| compound | space group | case | functional | remark | result | experimental value |
|---|---|---|---|---|---|---|
| HfCu₂Zn | P4/mmm, no. 123 | - | LDA | doubtful | mean Fermi velocity ⟨vF⟩ 3.907 10⁵ m/s | - |
| La₂Fe₂Co₁₅ | R3̄m, no. 166 | - | r²SCAN | - | Co 3d orbital occupancy per atom 7.7; Co 3d-band center vs. EF (occupied states) -2.81 eV | - |
| YPt₂Cu₂ | I4/mmm, no. 139 | - | r²SCAN | - | bulk modulus B0 141 GPa | - |
| mercury telluride | F4̄3m, no. 216 | - | r2SCAN+rVV10 | - | V/N 34.8 Å³ per atom | volume = 33.85 Å³/atom (diffraction) |
| CaFeRhGe₂ | I4̄m2, no. 119 | - | r²SCAN | metallic, and in good metals electrons carry most of the heat | bulk-to-shear modulus ratio 1.98; compressional wave velocity 5.07 km/s; speed of sound (transverse waves) 2.79 km/s; vm 3.11 km/s; characteristic Debye temperature Θ 356 K; minimum lattice contribution to the thermal conductivity 0.88 W/m·K | - |
| K₂GdF₅ | Pnma, no. 62 | at a temperature of 300 K | r²SCAN | - | a-axis κph within one 100 nm crystallite 0.85 W/m·K; lattice thermal conductivity along the b axis within a single 100 nm grain 1.4 W/m·K; phonon thermal conductivity in the c direction inside one 100 nm grain 0.86 W/m·K | - |
| Rb₂TeO₂F₄ | I4/m, no. 87 | - | r2SCAN+D3(BJ) | - | lowest optical phonon frequency at Γ (imaginary shown as negative) 43.77 cm^-1; average high-frequency dielectric constant 2.162; direction-averaged n(0) 1.470; signed birefringence (nε − nω) 0.043 | - |
| Ga7P3As2Sb2 | R3m | +2.4% shear strain between [11-20] and [0001] | PBEsol | - | E(ε) − E(0) 1.496 meV/atom; shear stress 0.864 GPa | - |
| NbSbO₅ | C2/c, no. 15 | - | r²SCAN | - | Vzz at the Nb nucleus -23.9 ×10²¹ V/m²; ηQ(Nb) 0.49; Nb NQCC (absolute value) 185 MHz; position of the highest-frequency peak in the niobium NQR spectrum 30.2 MHz; Vzz at the Sb nucleus 9.01 ×10²¹ V/m²; ηQ(Sb) 0.72 | - |
| NiAu3As8 | R-3 | - | r²SCAN | - | bulk modulus B0 107 GPa | - |
| PdTe₅(101̄0) slab | P3̄m1, no. 164 | - | r²SCAN | - | specific surface energy 0.22 J/m² | - |
| MnF₂ (110) with a HoN (100) overlayer | - | - | r2SCAN+rVV10 with HSE06 band edges | 4f levels left out | VBM of HoN relative to MnF₂ 3.92 eV; CBM of HoN relative to MnF₂ -0.07 eV | - |
| Ba₁₆Rh₃Au₅ | Cm, no. 8 | - | r²SCAN | - | orbital-resolved DOS at EF for Ba 5d (eV⁻¹ per Ba atom) 0.63; orbital-resolved DOS at EF for Rh 4d (eV⁻¹ per Rh atom) 0.086; orbital-resolved DOS at EF for Au 5d (eV⁻¹ per Au atom) 0.016 | - |
| Pd₃Bi | Pmma, no. 51 | Mg(Bi) (site 2 of 2), sublattice concentration 1/8 | PET-OMat-S (machine-learned potential) | - | energy of substitution -0.91 eV | - |
| Pb₄SeBr₆ | Imm2, no. 44 | - | r2SCAN+rVV10 | has imaginary modes | largest imaginary phonon frequency -30 cm^-1; ω_max 203 cm^-1; zone-center wavenumber νLO of the highest longitudinal mode 203 cm^-1 | - |
| Cs₂ZrI₅Br | I4mm, no. 107 | - | r2SCAN+rVV10 shifted to the HSE06 gap | - | computed E_onset − Eg 0.13 eV; energy at which direct absorption first reaches 10 per micrometre 3.01 eV; direct optical absorption coefficient α at λ = 589 nm 0.00 per μm; ideal solar cell efficiency for a 0.5 μm thick absorber with direct absorption only 8.4 % | - |